| Compound | Symmetry | Case | Functional | Remark | Result |
|---|---|---|---|---|---|
| La3PtGa10 | Pmmm | - | r²SCAN | - | mean imaginary dielectric constant ε₂ due to interband transitions at wavelengths of 800 to 2500 nm 33 |
| LiBe2GaSe4 | I-4 | temperature: 300 | Boltzmann equation in r²SCAN+rVV10 | - | average κ_lat (r2SCAN+vdW, 300 K) 19.0 W/m-K; worst-direction phonon thermal conductivity kph at 300 K (Boltzmann transport, r2SCAN) 17.42 W/m-K; κL,max/κL,min at 300 K (r2SCAN, BTE) 1.14; mean relative phonon linewidth at 300 K (BTE, r2SCAN) 0.58 %; r2SCAN BTE coherent share of κ_lat at 300 K 0.35 % |
| tetragonal Ba2CrTaSO5 | #107 | - | PBEsol+DMFT | not the ground state | maximum long-time d-shell magnetic moment in the paramagnetic phase 2.963 μ_B; largest instantaneous d-shell magnetic moment 3.118 μ_B |
| cubic YHO | F-43m | - | an estimate of Ce³⁺'s light (r²SCAN+U ΔSCF and a learned potential's force constants) | - | estimated Stokes shift for trivalent cerium 0.27 eV; predicted full width at half maximum of each of the two Ce³⁺ emission sub-bands at 300 K 282 meV |
| Mg3Al2Se6 | R3 | at 600 K | r²SCAN+rVV10 | - | median mean free path of heat-carrying phonons 34 nm; κ-weighted median phonon speed 2.0 km s⁻¹; median τph (heat carriers) 16 ps |
| trigonal CsRbIrF6 | #149 | - | r²SCAN shifted to the HSE06 gap | - | refractive index at 589 nm (E ⊥ c) 1.49; nc(589 nm) 1.47 |
| trigonal BiPtGaO6 | #163 | - | r²SCAN | - | reflectivity at 450 nm 21 %; reflectivity at 550 nm 18 %; reflectivity at 633 nm 18 %; reflectivity at 650 nm 19 % |
| orthorhombic Sr2AuGe | #38 | in the Sr2IrGe lattice | r²SCAN | - | electron-phonon coupling strength λ 0.514; electron mean free path at 300 K 3.999 nm |
| YAg2Cl5 | C2/c | - | r²SCAN+rVV10 | - | NN Ag–Cl separation 2.59 Å; NN Y–Cl separation 2.61 Å |
| tetragonal AgMg2GaSe4 | #121 | - | r²SCAN | - | bulk modulus B0 53 GPa |
| tetragonal Sr3BiS4 | #139 | - | r²SCAN+SOC | - | average DOS within approximately ±0.2 eV of the Fermi level 0.114 states/eV per atom |
| monoclinic RbFe2Br8 | #12 | - | r²SCAN | - | T_MFA 200 K |
| monoclinic silicon arsenide | - | H in an interstitial position, under the most favorable growth conditions for the defect | r²SCAN+rVV10 with HSE06 band edges | - | ΔEf(q = +1) with the Fermi energy at the VBM 1.06 eV; ΔEf(q = 0) with the Fermi energy at the VBM 2.32 eV; ΔEf(q = -1) with the Fermi energy at the VBM 2.48 eV |
| Mg2Ag3Ga | Cmmm | - | r²SCAN | - | ρλ along the worst axis 15.1 ×10⁻¹⁶ Ω m² |
| Pmc21 ScAlN2(010) [wurtzite (10-10)] on Cmcm CsCuO(100), fit 3 | - | - | r²SCAN+rVV10 with HSE06 band edges | - | valence-band edge of ScAlN2 above that of CsCuO -0.496 eV; conduction-band edge of ScAlN2 above that of CsCuO 1.53 eV |
| monoclinic thulium(III) nitrate (201) surface | #14 | top layer 2 O (out of 5 O), then O (out of TmNO2), NO (out of N2O), N (out of N2O), Tm (out of TmNO2), 2 O (out of 5 O), O, 3 O (out of 5 O), NO2 (out of TmNO2), NO (out of N2O), N (out of N2O), TmNO (out of TmNO2), 3 O (out of 5 O) and O | r²SCAN+rVV10 | - | out-of-plane displacement of outer oxygen atoms (positive away from the slab centre) -0.06 Å |
| tetragonal YAu2GaAl | #129 | - | r²SCAN | - | C_abs/V of a small sphere in water (400–700 nm) 21 μm²/μm³; C_abs/V of a small sphere in water (700–1350 nm) 5.4 μm²/μm³ |
| Rh3InSnSe2 | R-3m | holes | HSE06+SOC | - | maximum S²σ/τ at 300 K 2.8 ×10¹⁰ W/(m K² s); maximum S²σ/τ at 600 K 9.4 ×10¹⁰ W/(m K² s); maximum S²σ/τ at 900 K 15 ×10¹⁰ W/(m K² s) |
| orthorhombic Ta2Al3 | #43 | - | r²SCAN | - | ρλ along the worst axis 20.3 ×10⁻¹⁶ Ω m² |
| Ba2PtZn6Al | R-3m | - | r²SCAN | - | unscreened Drude ħω_p 2.91 eV; lowest plasmon energy ħω_pl 10.61 eV; LSPR quality factor −ε′/ε″ (λ = 633 nm) 0.30; opaque-surface solar absorptance α_sol 39 %; VLT (10 nm film) 26 %; hyperbolic window width 0.00 eV |
| orthorhombic Ta3InC | #63 | - | r²SCAN | metallic, and in good metals electrons carry most of the heat | Pugh ratio (K/G) 2.55; longitudinal sound velocity 4.61 km s⁻¹; shear-wave speed cs 2.34 km s⁻¹; average speed of sound 2.62 km s⁻¹; characteristic Debye temperature Θ 310 K; minimum lattice thermal conductivity 0.81 W/m-K |
| CsLaZnSe3 | Cmcm | - | HSE | - | computed minimum direct band gap 3.07 eV; computed fundamental gap including spin–orbit effects 2.98 eV |
| tetragonal tungsten oxide tetrafluoride | #79 | H in an interstitial position | r²SCAN+rVV10 with HSE06 band edges | further charges may be stable | number of unpaired electrons (q = +1) 0.00; number of unpaired electrons (q = 0) 1 |
| Ca6ZrO8 | Fm-3m | electrons | HSE06+SOC | - | maximum S²σ/τ at 300 K 12 ×10¹⁰ W/(m K² s); maximum S²σ/τ at 600 K 32 ×10¹⁰ W/(m K² s); maximum S²σ/τ at 900 K 57 ×10¹⁰ W/(m K² s) |